We ran r²SCAN on Ni2Si on InAs(001) and found that its γ_int is 1.36 J m⁻². When Au1 In2 Ni5 [I4/mmm] is calculated with SevenNet-l3i5 (machine-learned potential), the mean atomic volume is 14.1 Å³ per atom. When Ac3 O6 Tl1 [Cmc21] is calculated with HSE06, the theoretical bandgap energy is 2.95 eV. We ran r²SCAN+rVV10 on O2 Sc5 [C2/c] and found that its highest magnetic moment on any atom is 0.27 Bohr magnetons, its magnetization is 0.00 T, its Fermi-level spin polarization magnitude is 0.00 % and its energy gain of the FM state over the most stable alternative spin configuration is -43 meV per magnetic atom. We ran r²SCAN+rVV10 on amorphous Si0.57Mg0.43O0.785N0.523 (remark: a learned potential made the glass) and found that its material density is 2.815 g/cm³, its modulus of elasticity is 136.663 GPa, its mean number of nearest neighbours around a cation is 4.306, its mean bond distance is 1.870 Å and its energy of formation is -2.204 eV per atom. When a neutral missing Ir atom in Ag1 Ba2 C1 Ir1 [P4/mmm] (pure-element reservoirs, 30-atom supercell) is calculated with SevenNet-l3i5 (machine-learned potential) (remark: doubtful), the formation energy is 1.20 eV. When the Bi2O3(010)/GdNbO4(010) heterojunction is calculated with r²SCAN+rVV10 with HSE06 band edges (remark: 4f levels left out), the valence band lineup (Bi2O3 measured from GdNbO4) is 1.64 eV. We ran r²SCAN on Ga2 Ni1 Pt3 Y2 [P3m1] and found that its L* is 79, its CIELAB red-green coordinate a* is 0.00, its CIELAB b* (+ yellow, − blue) is 9 and its C* (CIELAB color) is 9. When B1 In1 La3 [Pm-3m] is calculated with r²SCAN, the λ_dip (reflectance) is 520 nm and the dip reflectivity R_dip is 49 %. We ran r²SCAN on Ba2 In6 Pd1 Rh1 [Immm] and found that its ρλ product along the least favorable axis is 36.2 ×10⁻¹⁶ Ω m². When Ag3 Pt1 [I4/mmm] is calculated with r²SCAN, the D_calc is 12.93 g/cm³, the avg. NN distance rNN is 2.856 Å, the cell parameter a is 4.084 Å, the c-axis lattice parameter is 7.985 Å and the mean Ag-site bond distance (CN = 12) is 2.866 Å. When P1 Si1 [P4/m] is calculated with r²SCAN, the mean atomic volume is 25.1 Å³ per atom. When P1 Si1 (Cmc21) is measured, the volume is 20.64 Å³/atom (293 K, diffraction). We ran r²SCAN+U on As2 Co3 O8 [R-3m] and found that its theoretical direct gap Eg^dir is 2.52 eV. We ran r²SCAN+rVV10 on C7H12N4O3S [P21] and found that its convex hull distance ΔE_hull is 154 meV per atom, its cohesive energy is 4.53 eV per atom and its D_calc is 1.59 g/cm³. When Ca1 Ir2 Ta1 [P4/mmm] is calculated with r²SCAN, the ρλ product along the least favorable axis is 20.8 ×10⁻¹⁶ Ω m². We ran r²SCAN + SOC on Lu1 O6 Rb1 Se2 [P63mc] and found that its spin splitting of the valence band is 0.00 meV and its energy separation of the spin-split conduction bands is 37 meV.